Simulation summary

According to r²SCAN, BaCaSiO4 (space group P3m1) has an enthalpy of formation of -3.25 eV atom⁻¹.
At the DD-r²SCANH level, KMgH3 (space group Pm-3m) shows a computed VBM–CBM gap of 5.11 eV.
According to r²SCAN+D3(BJ), a nanosheet of 4H-SnS2 (1-layer-thick film) has a cleaving energy of 0.28 J/m^2.
According to MACE-MPA-0 (machine-learned potential), ordered Pt2Ge0.5Sn0.5 (space group P-6m2) has an enthalpy of formation of -0.27 eV atom⁻¹.
According to GGA-PBEsol, HfSiO4 (space group P-6m2) ((0001) in-plane biaxial strain of -1.5%) has a volume per atom of 22.7 Å³/atom. In experiments on unstrained HfSiO4 (I41/amd), the volume is 10.73 Å³/atom (diffraction).
At the GGA-PBEsol level, Nb2CSi (space group P-6m2) shows an electronic density of states near the Fermi level (within about 0.2 eV) of 0.433 states/eV per atom, an avg. Fermi velocity v_F of 3.145 10⁵ m/s, a Hill-averaged shear modulus G_H of 78.04 GPa, an E_Hill of 209.0 GPa, an elastic constant C11 of 283.7 GPa and an elastic constant C12 of 220.7 GPa.
According to GGA-PBE, Ta6Ni5B4 (space group Imm2) has a volume per atom of 12.1 Å³/atom.
At the r²SCAN level, RbNb2O4 (space group Cmc21) shows an enthalpy of formation of -2.57 eV atom⁻¹.
At the r²SCAN level, SrMn4Al8 (space group I4/mmm) shows a maximum on-site magnetic moment of 3.22 μB, a volume magnetization μ_0M of 0.00 T, an absolute DOS spin polarization at E_F of 0.0 % and an energy advantage of parallel spin alignment over the best alternative arrangement of -22 meV per magnetic atom.
According to r²SCAN, LuCoPb (space group P-62m) has an enthalpy of formation of -0.20 eV atom⁻¹.
At the r²SCAN level, Pd2PbBi2 (space group I4/mmm) shows an enthalpy of formation of -0.17 eV atom⁻¹.
According to PBEsol+DMFT at 600 K, rhombohedral perovskite LaCrO3 (double counting: following, kelvin: 600) has a share of the density of states projected onto magnetic ions at the poorer gap edge in dynamical mean-field theory (0 if there is no gap or a wide band sets it) of 75 %.
At the r²SCAN level, Fe4N3 (space group P-43m) shows a density of 5.81 g cm⁻³, an E_hull (compound itself excluded from the hull) of 203 meV per atom, a cohesive energy per atom of 4.65 eV atom⁻¹ and a DOS at E_F of 0.83 per eV per atom.
According to PET-OMat-S (machine-learned potential), neutral antisite tungsten on the sulfur sublattice in WSSe (space group P-6m2) (24-atom supercell, referenced to the pure elements) (remark: doubtful: it includes the strain energy of another functional's geometry) has an E_f of 5.77 eV.
At the r²SCAN level, VRu2Rh (space group Cmcm) (NSP calculation) shows a volume per atom of 13.4 Å³/atom.
According to r²SCAN, for the best-conducting or the mean polarisation, BiThTe (space group P4/nmm) has a lowest plasmon energy (best-conducting or mean polarization) of 15.71 eV.
According to GGA-PBE, LaSeBr (space group Pnma) has a density of 5.85 g cm⁻³ and a cohesive energy per atom of 4.70 eV atom⁻¹.
At the GGA-PBE level, CsCl-type LuPd (space group Pm-3m) shows a computed VBM–CBM gap of 0.00 eV.
At the the learned potential PET-OMATPES level, U4BeSi3 (space group Pmm2) shows an energy above the crystal of the most stable alternative structure found, with both relaxed and evaluated by a machine-learned potential of -18 meV per atom.
At the r²SCAN+rVV10 level, LiSn (space group Pmma) shows a computed VBM–CBM gap of 0.00 eV. In experiments on LiSn (phase not stated), the band gap is 0 eV (metallic, no gap).
At the HSE06 level, Cs2ZrF6 (space group P-3m1) shows a computed E_g^dir of 9.22 eV.
At the r²SCAN+rVV10 level, ordered ThSbTe0.5Se0.5 (space group P4mm) shows a net spin moment of 0.00 μB/atom.
According to Stillinger-Weber (force field), wurtzite ZnS (input structure: wurtzite (B4)) has a Hill-averaged shear modulus G_H of 22.27 GPa, an E_Hill of 61.13 GPa and an energy relative to the R3m phase of 0.00 meV per atom. In the lab, it shows a shear modulus of 33.3 GPa (single crystal) and a Young's modulus of 87.3 GPa (single crystal).
At the EAM (force field) level, PtAg2 (space group P-3m1) shows a volume per atom of 15.8 Å³/atom.
At the r²SCAN+rVV10 level, RbLuSe2 (space group R-3m) shows a density of 6.01 g cm⁻³, an E_hull (compound itself excluded from the hull) of -187 meV per atom and a cohesive energy per atom of 4.68 eV atom⁻¹.
At the r²SCAN level, ordered Mg0.5Zn1.5TiO4 (space group P2221) shows a net spin moment of 0.00 μB/atom.
According to DD-r²SCANH with spin-orbit coupling, LiBSe2 (space group I-42d) has a computed VBM–CBM gap of 3.27 eV.
At the r²SCAN level, LaTh2O4N (space group R3m) shows a volume per atom of 15.8 Å³/atom.
At the AM05 level, NiAs-type CrTe (space group P63/mmc) shows an electronic density of states near the Fermi level (within about 0.4 eV) of 0.694 states/eV per atom, a spin polarization near E_F of 31.43 % and a highest spin moment of any atom of 3.207 μB. Experiment gives it an ordered moment of 2.45 μB (NiAs type, for Cr).
According to LDA, ordered HgTe0.75S0.25 (space group P-43m) has an enthalpy of formation of -0.16 eV atom⁻¹.
According to PBE+D3, MgCdSe2 (space group I-42d) has an enthalpy of formation of -0.92 eV atom⁻¹.
At the r²SCAN+rVV10 level, NaCa2N6 (space group I4/mmm) shows a density of 2.78 g cm⁻³, an E_hull (compound itself excluded from the hull) of 29 meV per atom, a cohesive energy per atom of 4.32 eV atom⁻¹ and a DOS at E_F of 0.49 per eV per atom.